First-principles data

Calculations on CIPS (copper indium thiophosphate) with DFT (r2SCAN) yield a calculated band gap E$_g$ of 1.88 eV.

Calculations on cubic cesium perchlorate with hybrid DFT (HSE06) yield a calculated minimum direct band gap of 7.26 eV, a ρ$_{calc}$ of 2.96 g cm⁻³ and a signed distance to the hull of all other phases (positive above) of 65 meV atom⁻¹. When CsClO4 (phase not stated) is measured, the density is 3.327 g/cm³ (277 K, orthorhombic).

Calculations on barium hydride iodide [P4/nmm] with r2SCAN+rVV10 yield an average electron effective mass of 0.48 m_e.

Calculations on rock-salt NaCl (under an applied pressure of 2 GPa) with DFT-PBEsol yield a V/N of 20.5 Å³ per atom. Measurements on NaCl (Fm-3m) at ambient pressure find a volume of 22.43 Å³/atom (diffraction).

With hybrid DFT (HSE06), we obtain for BaZn4O5 [Cmmm] a calculated band gap E$_g$ of 2.83 eV.

Calculations on Si: the Si(001) surface with 1 As, 2 Cl and 2 H added, structure 9ac778 with PBEsol yield an E − E$_{initial}$ of -3.82 eV.

Calculations on AlCu$_2$BS$_4$ [Pmn2$_1$] with r2SCAN+rVV10 yield a V/N of 16.0 Å³ per atom.

Calculations on Al$_2$PbS$_4$ [Cccm] with DFT (r2SCAN) yield an enthalpy of formation of -1.12 eV per atom.

With DFT (r2SCAN), we obtain for Pb$_2$CsS$_2$F [Cm] a ρ$_{calc}$ of 6.15 g cm⁻³ and an E$_{coh}$ of 3.55 eV per atom.

Calculations on ordered YSc$_{0.5}$In$_{0.5}$N$_2$ [R3m] with SevenNet-0+D3(BJ) (machine-learned potential) yield a G$_H$ of 79.79 GPa, an E$_{Hill}$ of 205.8 GPa, an elastic constant C$_{11}$ of 280.4 GPa, an elastic constant C$_{12}$ of 118.9 GPa, an elastic constant C$_{13}$ of 100.9 GPa and an elastic constant C$_{33}$ of 266.1 GPa.

With DFT (r2SCAN), we obtain for In$_2$RhEu [Cmcm] a bulk modulus B of 71 GPa.

With r2SCAN+rVV10, we obtain for MnMgBr$_6$ [R3] a ρ$_{calc}$ of 4.25 g cm⁻³ and an E$_{coh}$ of 2.87 eV per atom.